Calculated properties

1. SrFeGe3 in I4mm: r2SCAN cell volume per atom 20 Å^3/atom
2. α-Ti in P63/mmc, +1.2% biaxial strain in the (10-10) plane: HISS cell volume per atom 17 Å^3/atom [experimental value: unstrained Ti (P63/mmc): volume = 17.66 Å³/atom (diffraction)]
3. CeTeSe in Immm, no. 71: r²SCAN+rVV10 cell volume per atom 29 Å^3/atom
4. K2Cu2CrTe4 in C2/m, no. 12: PET-OMat-S (machine-learned potential) cell volume per atom 28 Å^3/atom
5. Ta3W2Al6 in Cmmm, no. 65: r2SCAN cell volume per atom 16 Å^3/atom
6. Ca3Pd2Zn9 in Immm, no. 71: r2SCAN cell volume per atom 18 Å^3/atom
7. LaRhAs in I41md, -0.75% biaxial strain in the (001) plane: SOGGA cell volume per atom 21 Å^3/atom [experimental value: unstrained LaRhAs (I41md): volume = 21.84 Å³/atom (diffraction)]
8. NaBiO2 in C2/c, no. 15: r²SCAN+rVV10 cell volume per atom 15 Å^3/atom [experimental value: volume = 15.60 Å³/atom (diffraction)]
9. Rb2NpW3O12 in R-3m, no. 166: r2SCAN cell volume per atom 16 Å^3/atom
10. Cu3Ga2P4 in P-42m, no. 111: r²SCAN+rVV10 cell volume per atom 17 Å^3/atom
11. LaHg3Al in I4mm: LDA cell volume per atom 23 Å^3/atom
12. Nb2Rh3Pt3 in Pmmm, no. 47: r2SCAN cell volume per atom 15 Å^3/atom
13. ordered Ge0.625Si0.375S2 in P1, no. 1: optB86b-vdW cell volume per atom 24 Å^3/atom
14. La4FeO8 in Cmmm: r²SCAN+U cell volume per atom 14 Å^3/atom
15. Zr3Mo2C2N3 in R3m, at 5 GPa: BEEF-vdW cell volume per atom 12 Å^3/atom
16. PdPt5As in P4/mmm, no. 123: r2SCAN cell volume per atom 16 Å^3/atom
17. CrCo2 in Cmcm, no. 63, +1% biaxial strain parallel to (001): PBEsol cell volume per atom 10 Å^3/atom
18. NaIrTe2 in P-3m1, no. 164: SevenNet-0 (machine-learned potential) cell volume per atom 26 Å^3/atom
19. Y2NiSi2 in C2/m, no. 12: SevenNet-l3i5 (machine-learned potential) cell volume per atom 19 Å^3/atom
20. copper(I) cyanide (CuCN) in P6mm, no. 183, -1.2% biaxial strain parallel to (11-20): BLYP (remark: doubtful: it relaxed to a cell whose proportions differ from the given one's by over 8%) cell volume per atom 19 Å^3/atom
21. BaPdGaSn in R3m, no. 160: r2SCAN cell volume per atom 27 Å^3/atom
22. MoCu2 in C2/c, no. 15: SOGGA cell volume per atom 13 Å^3/atom
23. Sr2CaI6 in P-62m, no. 189: r²SCAN+D3(BJ)-ATM cell volume per atom 36 Å^3/atom
24. PuB12 in Fm-3m: r2SCAN cell volume per atom 8 Å^3/atom